TiPdGe (F-43m) (+1.5% biaxial strain in the (110) plane) was studied in revPBE0, where its mean atomic volume equals 17.6 Å³ per atom. Experiment gives unstrained TiPdGe (P-62m) a volume of 15.52 Å³/atom (293 K, diffraction).
trigonal BiVO4 (P3_121) was studied in DFT-r2SCAN, where its mean atomic volume equals 16.2 Å³ per atom. In the lab, BiVO4 (Pbcn) shows a volume of 13.51 Å³/atom (diffraction).
Within HSEsol, rhombohedral CsGeI3 is found to have a mean atomic volume of 41.5 Å³ per atom. Experimentally, it has a volume of 42.79 Å³/atom (293 K, diffraction).
tetragonal Sr2Pt3CuSn4 (P-4m2) was studied in PET-OMat-S (machine-learned potential), where its mean atomic volume equals 23.6 Å³ per atom.
trigonal Cs3Hg2CdBr9 (P-3m1) was studied in r2SCAN+rVV10, where its mean atomic volume equals 33.9 Å³ per atom.
Within DFT-r2SCAN, orthorhombic Ba6Pd3O (Cmc2_1) is found to have a mean atomic volume of 37.1 Å³ per atom.
RbIBr6 (R-3m) was studied in PET-MAD-S 1.6 (machine-learned potential), where its mean atomic volume equals 39.2 Å³ per atom.
Tl2ZnPu3O12 (P-1) was studied in r2SCAN+U, where its mean atomic volume equals 17.3 Å³ per atom.
Within CHGNet 0.3.0 (machine-learned potential), tetragonal ordered BeS0.5Se0.5 (P-4m2) (ε_[110] = +0.8%, uniaxial) is found to have a mean atomic volume of 16.0 Å³ per atom.
monoclinic RuBiSe (P2_1/c) was studied in PET-OMAD-S (machine-learned potential), where its mean atomic volume equals 20.7 Å³ per atom.
Within DFT-r2SCAN, LaIrCu (Pnma) is found to have a mean atomic volume of 19.8 Å³ per atom.
rhombohedral ordered Cs0.5Li0.5O4Br0.5Cl0.5 (R3m) was studied in MACE-MPA-0+D3(BJ) (machine-learned potential), where its mean atomic volume equals 17.1 Å³ per atom.
hexagonal MoAs (P-6m2) (ε_[0001] = -1%, uniaxial) was studied in DFT-r2SCAN, where its mean atomic volume equals 16.1 Å³ per atom.
Within DFT-HSE06, tetragonal ordered Sc2Hf0.5Ti0.5In3 (I4/mmm) (remark: doubtful) is found to have a mean atomic volume of 21.7 Å³ per atom.
cubic MgPdCuZn (F-43m) was studied in DFT-r2SCAN, where its mean atomic volume equals 14.2 Å³ per atom.
orthorhombic VOF (Pmn2_1) was studied in r2SCAN+U, where its mean atomic volume equals 11.0 Å³ per atom.